Simulation summary

crystal, space group, case, expt., method, remark, result
Tl4CrSe4, "C2/m, monoclinic", -, -, r2SCAN+rVV10, -, E_above_hull 47 meV per atom; cohesive energy 3.16 eV per atom; density of states at the Fermi level 0.30 per eV per atom; bare Sommerfeld coefficient 6.39 mJ/(mol K²); ρ 8.37 g/cm³; E_form (SOC) -0.458 eV per atom
YCu2Zn, "Pnma, orthorhombic", -, -, r2SCAN, -, E_above_hull 22 meV per atom; cohesive energy 3.62 eV per atom; density of states at the Fermi level 0.47 per eV per atom; bare Sommerfeld coefficient 4.44 mJ/(mol K²); ρ 7.05 g/cm³
Ag3Sn2Ge3P6, "I-43m, cubic", -, volume 20.26 Å³/atom (diffraction), r2SCAN, -, V(300 K) 21.17 Å^3/atom; mass density at room temperature 5.41 g/cm³; static bulk modulus 70 GPa; bulk modulus at 0 K 69 GPa; bulk modulus at room temperature 67 GPa; Cp(300 K) 321 J/(mol K)
ZrTiSi2, "Pmn2_1, orthorhombic", -, -, r2SCAN+DMFT at 600 K with a fixed double counting, -, "spectral weight on magnetic ions normalised to the total at the poorer edge of the DMFT energy gap, assigned 0 if there is no gap or a broad band sets it 0.00 %; electronic heat capacity coefficient by DMFT 2.528 mJ/(mol K²)"
V, Im-3m, +0.75% uniaxial strain along [111], "unstrained V (bcc, Im-3m): Sommerfeld coefficient 9.8 mJ/(mol K²)", PBEsol+DMFT, -, γel 5.576 mJ/(mol K²)
IrCo2Ni, "P-6m2, hexagonal", -, -, PBEsol+DMFT, -, γel 47.04 mJ/(mol K²)
Ti4InAlC2, P-6m2, -, -, r2SCAN, -, E_above_hull 4 meV per atom; cohesive energy 5.78 eV per atom; density of states at the Fermi level 0.30 per eV per atom; bare Sommerfeld coefficient 5.60 mJ/(mol K²); ρ 5.14 g/cm³
TiV2C2, "R-3m, rhombohedral", element: C, -, "r2SCAN, harmonic, at constant volume", -, isochoric heat capacity at 298 K from r2SCAN harmonic lattice dynamics 87.5 J/(mol K)
Mo2Si, "P-31m, trigonal", "(0001) biaxial strain, ε = +1.5%", -, PBEsol+DMFT, -, γel 3.042 mJ/(mol K²)
La2IrPd, Fm-3m, -, -, PBEsol+DMFT, -, γel 6.372 mJ/(mol K²)
alpha-Ta, -, -, heat capacity 25.36 J/(mol K) (bcc), r2SCAN, -, Cp(300 K) 25.4 J/(mol K); gravimetric heat capacity (T = 300 K) 0.140 J g⁻¹ K⁻¹; electronic part of the specific heat 0.9 J/(mol K)
Ni2B, "Pnma, orthorhombic", -, Ni2B (I4/mcm): density 8.03 g/cm³ (X-ray), r2SCAN, -, E_above_hull 27 meV per atom; cohesive energy 5.43 eV per atom; density of states at the Fermi level 0.56 per eV per atom; bare Sommerfeld coefficient 3.93 mJ/(mol K²); ρ 8.19 g/cm³
Nb6Mo5Pt, Immm, -, -, r2SCAN, -, E_above_hull 4 meV per atom; cohesive energy 6.27 eV per atom; density of states at the Fermi level 0.47 per eV per atom; bare Sommerfeld coefficient 13.3 mJ/(mol K²); ρ 10.24 g/cm³; E_form (SOC) -0.233 eV per atom
La3SeS2, "P-3m1, trigonal", -, -, r2SCAN+rVV10, -, E_above_hull 3 meV per atom; cohesive energy 5.99 eV per atom; density of states at the Fermi level 0.58 per eV per atom; bare Sommerfeld coefficient 8.16 mJ/(mol K²); ρ 5.92 g/cm³
Rh6Zn5Ge, "Cmmm, orthorhombic", -, -, r2SCAN, -, E_above_hull 0.0 meV per atom; cohesive energy 4.19 eV per atom; density of states at the Fermi level 0.33 per eV per atom; bare Sommerfeld coefficient 9.4 mJ/(mol K²); ρ 10.57 g/cm³
Fe2NiZnN, "Cmmm, orthorhombic", -, -, r2SCAN, -, E_above_hull 45 meV per atom; cohesive energy 4.17 eV per atom; density of states at the Fermi level 0.49 per eV per atom; bare Sommerfeld coefficient 5.75 mJ/(mol K²); ρ 7.62 g/cm³
NiPd2, I4/mmm, -, -, PBEsol+DMFT at 600 K with a fixed double counting, -, "spectral weight on magnetic ions normalised to the total at the poorer edge of the DMFT energy gap, assigned 0 if there is no gap or a broad band sets it 0.00 %; electronic heat capacity coefficient by DMFT 33.9 mJ/(mol K²)"
YIrGe2, "Immm, orthorhombic", -, -, r2SCAN, -, E_above_hull 0.0 meV per atom; cohesive energy 5.63 eV per atom; density of states at the Fermi level 0.29 per eV per atom; bare Sommerfeld coefficient 2.72 mJ/(mol K²); ρ 9.34 g/cm³; E_form (SOC) -0.869 eV per atom
La2SbTe, "R-3m, rhombohedral", -, -, "PBEsol, harmonic", -, "ratio of upper to lower edge frequency of the lowest phonon band gap (PBEsol, 1 if no gap) 1; ZPE (PBEsol) 19.5 meV per atom; S_vib (298 K, PBEsol) 174.8 J/(mol K)"
Y2Cu3In, Fmmm, -, -, r2SCAN, -, E_above_hull 103 meV per atom; cohesive energy 4.00 eV per atom; density of states at the Fermi level 0.73 per eV per atom; bare Sommerfeld coefficient 10.26 mJ/(mol K²); ρ 6.62 g/cm³
BaNiRhZn, "R3m, rhombohedral", -, -, r2SCAN, -, E_above_hull 29 meV per atom; cohesive energy 3.67 eV per atom; density of states at the Fermi level 0.55 per eV per atom; bare Sommerfeld coefficient 5.16 mJ/(mol K²); ρ 6.84 g/cm³
Eu2CuAuBi2, "P3m1, trigonal", -, -, r2SCAN+rVV10, -, E_above_hull 45 meV per atom; cohesive energy 3.68 eV per atom; density of states at the Fermi level 0.14 per eV per atom; bare Sommerfeld coefficient 1.92 mJ/(mol K²); ρ 10.34 g/cm³; E_form (SOC) -0.689 eV per atom
NbW, "Fd-3m, cubic", -, -, PBEsol, -, lowest q = 0 optical phonon frequency ν_opt (minus sign if imaginary) 172.1 cm^-1; average linear thermal expansion coefficient at room temperature 5.373 10⁻⁶/K; average Grüneisen parameter at room temperature 1.691; isobaric heat capacity at room temperature 48.14 J/(mol K); entropy at 298.15 K 63.08 J/(mol K)
Cu2Nb3Se6, Cmc21, -, -, r2SCAN, -, E_above_hull 4 meV per atom; cohesive energy 4.67 eV per atom; density of states at the Fermi level 0.32 per eV per atom; bare Sommerfeld coefficient 8.4 mJ/(mol K²); ρ 6.65 g/cm³
BSi2P, "I-42d, tetragonal", -, -, PBEsol, -, lowest q = 0 optical phonon frequency ν_opt (minus sign if imaginary) 195.6 cm^-1; average linear thermal expansion coefficient at room temperature 3.042 10⁻⁶/K; average Grüneisen parameter at room temperature 0.579; isobaric heat capacity at room temperature 70.92 J/(mol K); entropy at 298.15 K 59.92 J/(mol K)
CuSiP2, "I-42d, tetragonal", -, -, r2SCAN, -, E_above_hull 68 meV per atom; cohesive energy 4.01 eV per atom; density of states at the Fermi level 0.59 per eV per atom; bare Sommerfeld coefficient 5.52 mJ/(mol K²); ρ 3.60 g/cm³
KCu4Se3, "P4/mmm, tetragonal", -, -, r2SCAN, -, E_above_hull 13 meV per atom; cohesive energy 3.45 eV per atom; density of states at the Fermi level 0.37 per eV per atom; bare Sommerfeld coefficient 7.04 mJ/(mol K²); ρ 5.67 g/cm³
Ta2Mn, Cmcm, -, -, r2SCAN, -, E_above_hull 59 meV per atom; cohesive energy 6.41 eV per atom; density of states at the Fermi level 0.42 per eV per atom; bare Sommerfeld coefficient 2.94 mJ/(mol K²); ρ 14.93 g/cm³; E_form (SOC) -0.042 eV per atom
BaAu2Sb2, "P2_1/m, monoclinic", -, -, "r2SCAN, harmonic, at constant volume", -, isochoric heat capacity at 298 K from r2SCAN harmonic lattice dynamics 123.0 J/(mol K)
"Ta2O5-TiO2-BaO glass (24 mol% TiO2 and 16 mol% BaO, balance Ta2O5)", -, -, -, r2SCAN+rVV10, a learned potential made the glass, S_vib(300 K) 2.50 k_B per atom; phonon zero-point energy 70.4 meV per atom
Ru2IrAg, "Pmmm, orthorhombic", -, -, PBEsol, -, lowest q = 0 optical phonon frequency ν_opt (minus sign if imaginary) 116.7 cm^-1; average linear thermal expansion coefficient at room temperature 8.195 10⁻⁶/K; average Grüneisen parameter at room temperature 2.051; isobaric heat capacity at room temperature 99.36 J/(mol K); entropy at 298.15 K 136.48 J/(mol K)
TaNiPt, "C2/m, monoclinic", -, -, PBEsol+DMFT, -, γel 3.645 mJ/(mol K²)